DFT results

Crystal, Symmetry, System, Theory, Remark, Result, expt.
CrPS, Pmn21, -, r2SCANh, -, band gap by r2SCANh 1.25 eV; excess of the least direct gap over the band gap by r2SCANh 0.21 eV, -
TiSiC2, "R3m, #160", +2% equibiaxial strain in (0001), PET-MAD-S 1.6+D3(BJ) (machine-learned potential), -, "energy relative to the unstrained cell 11.39 meV/atom; mean in-plane stress, positive in tension 7.626 GPa", -
Rb2LiAlF6, "Fm-3m, #225", -, DFT (r2SCAN), -, centre of the filled Rb p states -6.21 eV, -
ε-zirconium(II) hydride, -, -, DFT (PBE), -, volume 9 Å³ per atom, volume 9.25 Å³/atom (diffraction)
Ag2ZnCl6, "C2, #5", -, r2SCAN+rVV10, -, volume 23 Å³ per atom, -
D022 TiAl3, I4/mmm, +1.6% uniaxial strain along [001], DFT (r2SCAN), without LO-TO splitting, top optical phonon 363 cm⁻¹, -
MgV4O5, R3m, -, r2SCAN+U, -, density 5.16 g/cm³; energy above competing phases 50 meV/atom, -
YNbO4 (yttrium orthoniobate), "P2/c, #13", -, hybrid DFT (HSE06), -, computed band gap 5.0 eV, "YNbO4 (monoclinic fergusonite, C2/c): band gap 4.55 eV (powder, UV-vis diffuse reflectance)"
Ca6ZrO8, "Fm-3m, #225", H interstitial, DFT (r2SCAN), -, binding energy of one added H atom -2.22 eV; volume that one added H atom takes up 1.2 Å³; change of the cell's net moment with one H atom added 1 μB, -
Sc(CN2)F, C2/c, -, hybrid DFT (HSE06), -, "electronic permittivity 3.31; lowest optical vibration at Γ 90 cm⁻¹; highest vibration at Γ, with the longitudinal shift 2282 cm⁻¹", -
cubic pyrochlore calcium pyroniobate, -, -, hybrid DFT (HSE06), -, computed least direct gap 2.93 eV, -
theta-aluminium oxide, -, -, HSE06@PBE, -, computed smallest direct gap 6.763 eV, "Al2O3 (corundum, R-3c): band gap 9.1 eV (300 K, normal-incidence specular reflectance)"
Cs2NaP, "P63/mmc, #194", -, hybrid DFT (HSE06), -, computed least direct gap 1.19 eV, -
TbTl9, Cmmm, -, DFT (r2SCAN), -, energy above competing phases 39 meV/atom; states at Fermi level 0.47 per eV per atom, -
CsCo2Te2, "I4/mmm, #139", non-spin-polarized, r2SCAN+rVV10, -, energy of formation -0.2 eV per atom, -
SrNb2V2O11, "Cm, #8", -, hybrid DFT (HSE06), -, computed band gap 3.7 eV, "band gap 2.01 eV (powder, UV-vis diffuse reflectance)"
CeNi2B2, I4/mmm, -, DFT (r2SCAN), -, computed band gap 0.0 eV, -
10^16 cm⁻³ Cd-doped GaAs from growth at 1000 °C and anion share 0.45, -, -, r2SCAN, "in holes, at the solubility limit", log10 of the doping limit per cm³ 19.98, -
Bi2O2Se, I4/mmm, +1.5% biaxial strain in the (001) plane, PW91, -, hole mass (harmonic mean over directions) 0.497 m_e, "unstrained Bi2O2Se (I4/mmm): hole mass 0.3 m_e (single crystal, transverse, ARPES)"
BaAl4S7, "Fmm2, #42", -, r2SCANh, -, energy of formation -1.6 eV per atom, -
CaMg(TeO3)2, "R3, #146", -, DFT (PBE), -, net moment 0.0 μB per atom, -
wurtzite boron nitride, -, -1.6% equibiaxial strain in (11-20), DFT (PBEsol), -, "hole mass (harmonic mean over directions) 0.693 m_e; shear modulus (Hill average) 407.1 GPa; Young's modulus (Hill average) 927.0 GPa; energy relative to the unstrained cell 10.16 meV/atom; mean in-plane stress, positive in tension -17.57 GPa", "unstrained BN (cubic, F-43m): shear modulus 405 GPa (polycrystal, 298 K, binderless sintered, grain size 2-12 um); unstrained BN (h-BN, P63/mmc): Young's modulus 84 GPa (ceramic, 298 K)"
BeClF, "I-4, #82", -, r2SCAN0, -, volume 18 Å³ per atom, -
α-LiAlO2, R-3m, "-4.5% uniaxial strain along [0001], other dimensions held", PET-OMat-S (machine-learned potential), -, lowest optical phonon at the zone centre (negative if imaginary) 297.8 cm⁻¹, -